AlMo6Pt (Pm-3, no. 200) by MACE-MPA-0 (machine-learned potential) → frequency of the lowest Γ-point optical mode (negative values denote imaginary frequencies) 66.26 cm^-1
cubic antiperovskite AsMg3N by r²SCAN+rVV10 → magnetization M 0.0 μB per atom
rock-salt magnesium selenide by AM05 → m_e* 0.29 m0
Br3K3Mg4Se4 (Cmc2_1, no. 36) by r²SCANh → heat of formation -1.7 eV/atom
Be-doped GaAs (10^20.52 cm⁻³) grown at 1000 °C with an anion share of 0.6 by our DFT code (r²SCAN) → log₁₀(p/cm⁻³) 20.52, log₁₀ of the charge carried by compensating defects in e per cm³ 16.61, common logarithm of the solubility per cubic centimeter 20.85, supersaturation of the dopant -0.241 eV
AsCsMg (P6_3/mmc, no. 194) by r²SCAN+rVV10 → density ρ 3.76 g cm⁻³, decomposition energy ΔE_d (compound minus competing phases) 167 meV atom⁻¹, cohesive energy of the solid 2.58 eV/atom
tr3-calcium disilicide, [1-100] axis strained uniaxially by +2.4% by DFT (PBEsol) → intrinsic resistivity at 300 K 32 micro-ohm cm [experimental value: unstrained CaSi2 (3-layer polytype, R-3m): resistivity = 33.2 μΩ cm (polycrystal, 273 K)]
AlBN2 (P3m1, no. 156) by GW (G0W0 from PBE) → calculated minimum direct band gap 6.651 eV
Gd2I4S2Sn (P-3m1, no. 164) by r²SCAN+rVV10, calibrated → IS (119Sn) 4.06 mm/s
La2MgZrO6 (P21/c) by PBE0 → PBE0 band gap 5.84 eV
ScZr2O5Br (Pmn21) by r²SCAN+D4 → magnetization M 0.0 μB per atom
0.7 µm, 1×10¹⁵ cm⁻³ doped GaP layer by VASP (PBE) → reverse breakdown voltage 30.4 V, drift velocity of electrons at breakdown 0.726 10⁷ cm/s, field at which the hole impact ionization coefficient reaches 10⁴ cm⁻¹ 0.376 MV/cm
AlIn3PSb3 at a strain of +1% by VASP (mBJ) → log10 of the direct hole Auger coefficient C_p -28.38 cm⁶/s, min(ΔE_ΓX, ΔE_ΓL) 0.0114 eV
AcCsCuTe3 (C2/m, no. 12) by the learned potential PET-MAD, at its own relaxed structure and not DFT's → volume after relaxation with a machine learning potential 37.14 Å³ per atom, E_f (MLIP energies, MLIP-relaxed geometries) -1.146 eV/atom, energy relative to competing phases from a machine-learning potential at its own optimized geometries 58 meV atom⁻¹
As2B3CuS2 (P-4m2, no. 115) by r2SCAN meta-GGA → heat of formation -0.2 eV/atom
AlAsB2P2 (I-4m2, no. 119), under uniaxial strain of +1.5% in the [001] direction, other dimensions fixed by HSE06@PBE → calculated minimum direct band gap 1.496 eV
Mg3PdRu5Sn3 (Imm2, no. 44) by r2SCAN meta-GGA → heat of formation -0.2 eV/atom
antiperovskite Fe3NPd, double counting: fixed, kelvin: 600 by PBEsol+DMFT at 600 K with a fixed double counting → share of the density of states projected onto magnetic ions at the poorer gap edge in dynamical mean-field theory (0 if there is no gap or a wide band sets it) 0.0 %
TiNF (titanium nitride fluoride) (P4/nmm, no. 129) by r²SCAN+D4 → density ρ 4.46 g cm⁻³, decomposition energy ΔE_d (compound minus competing phases) 190 meV atom⁻¹
Bi2PbSe4 (R-3m, no. 166) by HSE06 with spin-orbit coupling → ΔE_g (smallest vertical gap minus band gap, HSE06 with SOC) 0.00 eV, decrease in the HSE06 bandgap on including SOC 0.69 eV
Y2C (diyttrium carbide) (R-3m, no. 166), [0001] axis strained uniaxially by +3% by DFT (PBEsol) → basal-plane resistivity scaling figure of merit (ρ_0λ) 14.11 10⁻¹⁶ Ω m², product of resistivity and electron mean free path along the c direction 38.81 10⁻¹⁶ Ω m², E_strained − E_unstrained 5.582 meV atom⁻¹, uniaxial stress (tension positive) 2.605 GPa
c-boron nitride, under biaxial strain of +1% in the (001) plane by PBE0 → calculated minimum direct band gap 11.06 eV [experimental value: BN (hexagonal (h-BN), P63/mmc): smallest direct gap = 6.4 eV (film, 300 K, photocurrent spectroscopy)]
F6MoW (P4/mmm, no. 123) by r²SCAN+U → density ρ 4.67 g cm⁻³, decomposition energy ΔE_d (compound minus competing phases) 13 meV atom⁻¹
VO(OH) (vanadium(III) oxyhydroxide) (Cmc2_1, no. 36) by r²SCAN+rVV10 → density ρ 3.85 g cm⁻³, decomposition energy ΔE_d (compound minus competing phases) 33 meV atom⁻¹, cohesive energy of the solid 5.32 eV/atom [experimental value: VO(OH) (montroseite, Pnma): density = 4 g/cm³]
Ac5SbSe4 (I4/mmm, no. 139) by r²SCAN+rVV10 → density ρ 7.98 g cm⁻³, decomposition energy ΔE_d (compound minus competing phases) 22 meV atom⁻¹, cohesive energy of the solid 5.30 eV/atom, DOS at E_F 0.47 per eV per atom
In2Te2BrCl (Pm) by optB86b-vdW → heat of formation -0.6 eV/atom
rock-salt yttrium mononitride (Fm-3m, no. 225) by DFT (PBE) → density ρ 5.79 g cm⁻³, decomposition energy ΔE_d (compound minus competing phases) -1699 meV atom⁻¹, cohesive energy of the solid 6.43 eV/atom [experimental value: density = 5.887 g/cm³ (X-ray), cohesive energy = 1197 kJ/mol (heats of formation)]
Sn2GeSe6 (P-31m), sheet, 1 layer by SevenNet-0+D3(BJ) (machine-learned potential) → cleaving energy 0.3 J/m2
Nb2O6SrTa (Amm2, no. 38) by DFT-LDA → lattice parameter along the a axis 2.896 Å, lattice constant b 11.64 Å, lattice constant c 7.294 Å, density ρ 7.435 g cm⁻³, mean nearest-neighbour (NN) spacing 2.029 Å
CdZnSe2 (P3m1) by r²SCAN+rVV10 → density ρ 5.51 g cm⁻³, cohesive energy of the solid 2.86 eV/atom
Ir3Si (P4/mbm) by r2SCAN meta-GGA → magnetization M 0.0 μB per atom
BaLa2N4Si (I-42d, no. 122) by r2SCAN meta-GGA → clamped-ion dielectric permittivity ε(∞) 7.49, min ω_opt(Γ) 35 cm^-1, highest phonon frequency at Γ with the non-analytical term correction 723 cm^-1, average polar-mode frequency ⟨ω⟩ 70 cm^-1